Calculated properties

Mn4Si7 (space group P-4c2), -1.6% uniaxial strain along [001] / DFT-r2SCAN / cell parameter a: 5.474 Å / c: 16.87 Å / crystallographic density D_x: 5.470 g/cm³ / nearest-neighbor distance averaged over all atoms: 2.287 Å / distance from silicon to the closest atom in its first coordination shell: 2.274 Å / longest Si–neighbour distance in the first coordination sphere: 2.880 Å; vs experimental value: unstrained Mn4Si7 (tetragonal Mn4Si7 type, P-4c2): density 5.186 g/cm³; unstrained Mn4Si7 (tetragonal, P-4c2): a = 5.525, c = 17.463 Å
monoclinic Sr₂CaB₂O₆ (space group C2/m) / DFT-r2SCAN / hull distance: 4 meV per atom / cohesion energy: 6.30 eV/atom / crystallographic density D_x: 4.01 g/cm³
orthorhombic calcium gallate (space group Pna2₁) / B3LYP / volume: 13.5 Å³/atom; vs experimental value: volume 12.69 Å³/atom (diffraction)
NbRu3B (space group Pm-3m) / DFT-PBEsol / electronic density of states near the Fermi level (within about 0.2 eV): 0.299 states/eV per atom / G_VRH: 183.0 GPa / isotropic Young's modulus in the Voigt–Reuss–Hill (VRH) scheme: 453.1 GPa / c11: 606.6 GPa / c12: 129.1 GPa / c44: 153.0 GPa
double perovskite TaGaCa₂O₆ / DFT-r2SCAN / volume: 11.5 Å³/atom
orthorhombic fluorine (space group Cmce) / r²SCAN+D3(BJ) (remark: doubtful: two programs disagree under rVV10) / volume: 13.9 Å³/atom
rhombohedral Al₂Bi₂CaO₇ (space group R32) / DFT-r2SCAN / hull distance: 79 meV per atom / cohesion energy: 5.22 eV/atom / crystallographic density D_x: 5.54 g/cm³ / spin-orbit-corrected formation energy per atom: -2.344 eV/atom
hexagonal ZnAg₆Si (space group P6̄m2) / DFT-r2SCAN / mean linear thermal expansion coefficient at 300 K within the full quasi-harmonic approximation (r2SCAN): 34.5 10⁻⁶/K / absolute ratio of negative- to positive-Grüneisen mode contributions to thermal expansion at 300 K, calculated with r²SCAN: 0.00 % / mean linear CTE mismatch with 21 × 10⁻⁶/K at 300 K (r2SCAN): 4.4 10⁻⁶/K
monoclinic Cr₂GaRbO₈ (space group C2/m), Ba-on-Rb substitution (BaRb) / r²SCAN with HSE06 band edges (remark: further charges may be stable) / donor level (1+/0) above E_v: 2.57 eV / donor level (1+/0) below E_c: 1.19 eV
trigonal Co₁₀WNb (space group P312), at a pressure of 1.5 GPa / DFT-PBEsol / volume: 11.1 Å³/atom
orthorhombic AlInScMg (space group Pmmm) / OFR2 / computed E_g: 0.00 eV
3R-molybdenum ditelluride, Mo interstitial (Moᵢ), at the chemical potential limit most favorable to the defect / r²SCAN+rVV10 with HSE06 band edges (remark: further charges may be stable) / formation energy with the Fermi level at midgap: 3.48 eV
a-Hf-Sc-Si-O-N (cation ratio Hf:Sc:Si = 82:12:6, N/(N+O) = 0.3) / r²SCAN+rVV10 (remark: a learned potential made the glass) / electronic dielectric constant: 5.23 / static dielectric constant: 24.4
Fe–B–C metallic glass (71 at.% Fe, 23 at.% B and 6 at.% C) / DFT-r2SCAN (remark: a learned potential made the glass) / vibrational specific heat (harmonic, T = 500 K): 0.540 J g⁻¹ K⁻¹ / vibrational specific heat (harmonic, T = 600 K): 0.552 J g⁻¹ K⁻¹
BaSi2O5 (space group C2/c) / r²SCAN shifted to the HSE06 gap / long-wavelength refractive index: 1.60 / high-frequency dielectric constant: 2.57 / refractive index n (λ = 589 nm): 1.61 / long-wavelength Δn: 0.022 / refractive-index anisotropy at 589 nm: 0.022 / Abbe number: 70; vs experimental value: BaSi2O5 (amorphous): refractive index 1.609 (at 589 nm)
ScNi2Sn (space group P63/mmc) / DFT-r2SCAN / d_NN(Ni–Sn): 2.55 Å / d_NN(Sc–Ni): 2.75 Å